Calculated properties

According to DFT-r2SCAN, orthorhombic BIr₂ in Fdd2 has a free-carrier plasma frequency of 3.02 eV, a root-mean-square Fermi velocity of 2.23 ×10⁵ m/s, a product of electrical resistivity ρ and carrier mean free path λ of 13.2 ×10⁻¹⁶ Ω m², a plasma frequency along the direction where it is lowest of 2.76 eV, a max. plasma freq. of 3.35 eV and a ρ × λ (best axis) of 11.8 ×10⁻¹⁶ Ω m².
According to DFT-r2SCAN, V3Cu2N in P4132 has a Cu quadrupolar coupling constant CQ (absolute value) of 1.45 MHz, a highest nuclear quadrupole resonance frequency of copper of 0.724 MHz, an electric field gradient Vzz at N of -0.36 ×10²¹ V/m², an EFG asymmetry (N) of 0.00, a N quadrupolar coupling constant CQ (absolute value) of 0.179 MHz and a highest nuclear quadrupole resonance frequency of nitrogen of 0.134 MHz.
According to r2SCAN+rVV10, trigonal Cl₆LiRuTl₂ in P3̄m1 has an occupied Cl 3p band centre relative to the VBM of -3.32 eV.
According to vdW-DF3-opt1, cubic MnPbRhTi in F4̄3m has an elastic stiffness constant C44 of 79.53 GPa, a Voigt-Reuss-Hill Poisson ratio ν_VRH of 0.325, a polycrystalline longitudinal sound velocity of 5.005 km s⁻¹, a polycrystalline transverse sound velocity of 2.548 km s⁻¹ and a Debye temperature from elastic constants of 342.9 K.
According to r2SCAN + spin-orbit coupling, orthorhombic MoS₄W in Amm2 (remark: The undoped crystal's own electrons and holes change the coefficient by 10 μV/K or more up to 10¹⁸ per cm³ at 900 K, and the second set's often at heavier doping and lower temperature too. Those values hang on the gap, and on giving electrons and holes the same relaxation time. r2SCAN usually makes a gap too narrow. HSE06 gives these bands a gap of 1.49 eV) has a thermopower of the undoped material at 600 K assuming DOS-proportional scattering of 599 μV K⁻¹ and a thermopower of the undoped material at 900 K assuming DOS-proportional scattering of 478 μV K⁻¹.
According to DFT-PBEsol, Pb_Mg (site 1 of 2) in hexagonal LaMg₂ in P6₃/mmc (1 in 24) has a substitutional energy of -1.0 eV.
According to r2SCAN+rVV10, orthorhombic AlPS₄ in I222 has an Al 3p PDOS per atom integrated over occupied states of 1.6, a P 3p PDOS per atom integrated over occupied states of 2.8, a S 3p PDOS per atom integrated over occupied states of 4.5 and an occupied S 3p band centre relative to the VBM of -2.48 eV.
According to r2SCAN+rVV10, a film of Ba₃V₂O₈(0001) on hexagonal GaN(112̄0) has a work of separation of 0.678 J m-2, a minimum distance across the interface d_min of 2.01 Å and a dipole-induced potential shift at the interface of -3.20 eV.
According to r2SCAN+U, monoclinic Ac₂AlO₆V in C2/m has a conduction-band effective mass of 2.00 mₑ.
At the r2SCAN+U level, tetragonal FeO₆Sr₂Tc in I4/m shows a reflectivity for light of wavelength 450 nm of 19 %, a reflectivity for light of wavelength 550 nm of 14 %, a reflectivity for light of wavelength 633 nm of 16 % and a reflectivity for light of wavelength 650 nm of 19 %.
At the a dielectric-dependent hybrid + spin-orbit coupling level, the PbTiO₃/K₀.₅Ag₀.₅NbO₃ heterojunction, coherently strained to (001)-oriented K₀.₅Ag₀.₅NbO₃ shows a VBM of PbTiO₃ relative to K₀.₅Ag₀.₅NbO₃ of 0.759 eV, a computed Eg(PbTiO₃) of 2.422 eV and a computed Eg(K₀.₅Ag₀.₅NbO₃) of 2.731 eV.
According to r2SCAN+rVV10 shifted to the HSE06 gap, tetragonal Br₃K₇O₂ in I4/mmm has a computed absorption edge offset above Eg of 0.15 eV, a direct optical absorption onset E_onset at 10 μm⁻¹ of 5.68 eV, a direct-transition absorption coefficient α(589 nm) of 0.00 per μm and a maximum theoretical PV efficiency for a 0.5-micrometer-thick absorber (direct absorption only) of 13.9 %.
According to DFT-r2SCAN, B2 CoSc(211) surface has a work function Φ of 3.4 eV.
According to DFT-HSE06, rhombohedral Cl₆LiSc₂ in R3 has a largest magnitude of the magnetisation integrated over one Sc-centred atomic sphere of 0.36 μ_B.
According to DFT-r2SCAN, collinsite (Ca₂Mg(PO₄)₂·2H₂O) has an energy above the convex hull of 0.0 meV atom⁻¹, a cohesion energy of 5.09 eV per atom and a D_calc of 2.97 g/cm^3. Measurements on Ca2Mg(PO4)2·2H2O (P-1) find a density of 2.955 g/cm³ (collinsite, single crystal, calculated from X-ray cell).
At the r2SCAN shifted to the HSE06 gap level, cubic F₆MgPbRb₂ in Fm3̄m shows a long-wavelength index of refraction of 1.56, a high-frequency dielectric constant ε∞ of 2.42, an optical constant n at 589 nm of 1.57, an Abbe's number of 51, a direct optical absorption onset E_onset at 1 μm⁻¹ of 6.74 eV and a computed absorption edge offset above Eg of 0.15 eV.
According to HSE06 + spin-orbit coupling, AuTe2I in Pmma has a carrier concentration n = p in the undoped material at 300 K of 5.6e+19 cm⁻³, a carrier concentration n = p in the undoped material at 600 K of 8.4e+19 cm⁻³ and a carrier concentration n = p in the undoped material at 900 K of 1.3e+20 cm⁻³.
According to r2SCAN+rVV10, a film of Nb₃Te₄(101̄0) on CdF₂(110) has a minimum distance across the interface d_min of 2.11 Å and a dipole-induced potential shift at the interface of -0.16 eV.
At the DFT-r2SCAN level, Hᵢ in α-quartz O₂Si in P3₂21 shows a charge-state transition level (-/+) referenced to the VBM of 4.20 eV.
At the r2SCAN+U level, triclinic CaFe₄O₁₆P₄ in P1̄ shows a cell volume per atom of 14 Å³ per atom.
At the r2SCAN+rVV10 level, orthorhombic Ag₂GeS₂Te in Imm2 shows an elastic stiffness constant C11 of 78.0 GPa, an elastic stiffness constant C12 of 39.9 GPa, an elastic stiffness constant C13 of 49.8 GPa, an elastic stiffness constant C22 of 80.4 GPa, an elastic stiffness constant C23 of 50.3 GPa and an elastic stiffness constant C33 of 69.2 GPa.
According to r2SCAN+D3(BJ), monoclinic Ge₂SSe₃ in Cm (-3.6% biaxial strain in the (001) plane) has a computed VBM–CBM gap of 1.2 eV.
At the DFT (LDA) level, uraninite (O₂U) shows an elastic stiffness constant C33 of 418 GPa, an elastic stiffness constant C44 of 87.3 GPa and an elastic stiffness constant C66 of 87.3 GPa. In the lab, it shows a C44 of 60 GPa (fluorite).
According to DFT-r2SCAN, monoclinic La₄NiRh in P2₁/m has an electric field gradient Vzz at Ni of 5.34 ×10²¹ V/m², an EFG asymmetry (Ni) of 0.77, a Ni quadrupolar coupling constant CQ (absolute value) of 20.9 MHz, a highest nuclear quadrupole resonance frequency of nickel of 11.4 MHz, an electric field gradient Vzz at Rh of -11.1 ×10²¹ V/m² and an EFG asymmetry (Rh) of 0.51.
According to DFT-r2SCAN, orthorhombic AsHf₂ in Pnma has a density of states at the Fermi level of 0.50 per eV per atom.
According to MACE-MPA-0 (machine-learned potential), ScCoFeGe2 in I-4m2 (-0.75% biaxial strain in the (001) plane) (remark: without LO-TO splitting) has a maximum zone-center phonon frequency (no LO-TO splitting) of 269 cm^-1.
According to mTASK, cubic Br₆Cs₂Hf (started as I4/m) has a computed VBM–CBM gap of 4.7 eV.
At the r2SCAN+rVV10 level, triclinic C₈H₁₁Cl₂O₂PPd in P1̄ shows a ΔEf of -0.3 eV per atom.
According to DFT-r2SCAN, hexagonal InSe₂Ti in P6̄m2 has an electric field gradient Vzz at In of 2.35 ×10²¹ V/m², an EFG asymmetry (In) of 0.00, an In quadrupolar coupling constant CQ (absolute value) of 43.9 MHz, a highest nuclear quadrupole resonance frequency of indium of 7.31 MHz, an electric field gradient Vzz at Ti of -3.32 ×10²¹ V/m² and an EFG asymmetry (Ti) of 0.00.
At the DFT-r2SCAN level, Ta5Ru6Cu in Immm shows an elastic stiffness constant C11 of 396 GPa, an elastic stiffness constant C12 of 228 GPa, an elastic stiffness constant C13 of 167 GPa, an elastic stiffness constant C22 of 340 GPa, an elastic stiffness constant C23 of 231 GPa and an elastic stiffness constant C33 of 400 GPa.
According to DFT-r2SCAN, monoclinic InScSe₃Zn(001) surface in P2₁/m (9.7 Å film) has a surface formation energy of 0.4 J m-2.
According to DFT-r2SCAN, rhombohedral AgIn₄S₈Sn in R3m has a cell volume per atom of 23 Å³ per atom.